ordered Hg₀.₅Zn₀.₅Te [#122]
functional: r2SCAN and r2SCAN+rVV10
static dielectric constant ε0: 16

InAl5N4As2 [R3], +2.4% biaxial strain in the (0001) plane, other dimensions held
functional: PBEsol
static dielectric constant ε0: 15

KInW2O8 [P-3m1]
functional: PBEsol
static dielectric constant ε0: 7

4H-ZnS [P63mc]
functional: r2SCAN
static dielectric constant ε0: 8
experiment: ZnS (sphalerite, F-43m): static permittivity = 8.37 (298 K, at 10 kHz)

Ba₃Zr₂S₇ [#139]
functional: r2SCAN and r2SCAN+rVV10
static dielectric constant ε0: 50

MgSc₂ZrO₆ [#146]
functional: r2SCAN
static dielectric constant ε0: 17

BaNiF₆ (barium hexafluoronickelate(IV)) [#166]
functional: PBEsol
static dielectric constant ε0: 9

TaO2 [I41/a]
functional: r2SCAN
static dielectric constant ε0: 26

δ-TaNO, (001) plane strained biaxially by +0.75%
functional: PBEsol
static dielectric constant ε0: 37

Ba₂Sc₂O₅ [#15]
functional: r2SCAN
static dielectric constant ε0: 16

KCoO₂ [#194]
functional: PBEsol
remark: doubtful
static dielectric constant ε0: 11

TiSi₃C₄ [#160]
functional: PBEsol
static dielectric constant ε0: 15

Ba₂TiO₄ (barium orthotitanate) [#42]
functional: r2SCAN
static dielectric constant ε0: 44

MnSn2(BO3)2 [C2/m]
functional: r2SCAN+U+rVV10 and HSE06
static dielectric constant ε0: 11

Ir₂S₃ (iridium(III) sulfide) [#167]
functional: r2SCAN
static dielectric constant ε0: 17

OsOCl2 [Immm]
functional: r2SCAN+rVV10 and HSE06
static dielectric constant ε0: 18

TiSnO₄ [#119]
functional: r2SCAN
static dielectric constant ε0: 53

AgF₂H [#166], under 4 GPa
functional: PBEsol
static dielectric constant ε0: 9

GaAlS₂Se [#8], (100) plane strained biaxially by +0.5%
functional: SG4
static dielectric constant ε0: 9

monoclinic scandia
functional: r2SCAN
static dielectric constant ε0: 23
experiment: Sc2O3 (Ia-3): static permittivity = 14

CdTi₃O₇ [#9]
functional: HSE06
static dielectric constant ε0: 46

Ba₂Zn₅O₇ [#31]
functional: r2SCAN
static dielectric constant ε0: 14

ordered Cd₀.₅Zn₀.₅Se [#8]
functional: r2SCAN and r2SCAN+rVV10
static dielectric constant ε0: 10

Mg₃InGaO₆ [#160]
functional: r2SCAN
static dielectric constant ε0: 8

CaMg₂Ga₂N₄ [#8]
functional: PBEsol
static dielectric constant ε0: 18

La₂B₄O₉ [#2]
functional: HSE06
static dielectric constant ε0: 11

Ca₇Si₁₆O₃₉ [#147]
functional: r2SCAN
static dielectric constant ε0: 6

LiH (lithium hydride) [#225]
functional: HSE06
static dielectric constant ε0: 14
experiment: static permittivity = 13.2 (298 K, lithium-6 isotope)

BaTaVO6 [P3]
functional: r2SCAN
static dielectric constant ε0: 19

BaCaFe₄O₈ [#162]
functional: PBEsol+U
static dielectric constant ε0: 19

Ba3Al2As4 [Pnma]
functional: r2SCAN and r2SCAN+rVV10
static dielectric constant ε0: 18

2H-molybdenum diselenide
functional: r2SCAN and r2SCAN+rVV10
static dielectric constant ε0: 13
experiment: static permittivity = 17.8 (2H, in the basal plane, infrared reflectivity)